HSEsol gives tetragonal IrCu3 (space group I4/mmm) a volume of 12.1 Å³/atom.

r²SCAN gives trigonal Pt2YCaP2 (space group P-3m1) a volume of 19.5 Å³/atom.

r²SCAN predicts that orthorhombic MgSrF4 (space group Cmc21) has a volume of 13.3 Å³/atom. When MgSrF4 (P21) is measured, the volume is 13.20 Å³/atom (150 K, diffraction).

r²SCAN+U gives trigonal MoFe2Sr3O9 (space group P-3m1) a volume of 12.3 Å³/atom.

GAM gives Nb2Pd4InGa (space group Pmmm) a volume of 16.7 Å³/atom.

r²SCAN gives orthorhombic Co5Ge3 (space group Cmmm) a volume of 11.5 Å³/atom.

r²SCAN predicts that tetragonal Rh2RuNi (space group P4/mmm) has a volume of 13.0 Å³/atom.

r²SCAN gives Zr2Ta2Mn3 (space group P3m1) a volume of 17.3 Å³/atom.

r²SCAN gives monoclinic Np3NiK2O12 (space group C2/m) a volume of 17.1 Å³/atom.

SevenNet-0 (machine-learned potential) gives tetragonal PdNi11Hf2Ca2 (space group I4/mmm) a volume of 13.8 Å³/atom.

mBEEF gives Zn2GeSiSb2As2 (space group C2) a volume of 25.0 Å³/atom.

LDA gives monoclinic BiSbTe3 (space group C2/m) a volume of 33.1 Å³/atom.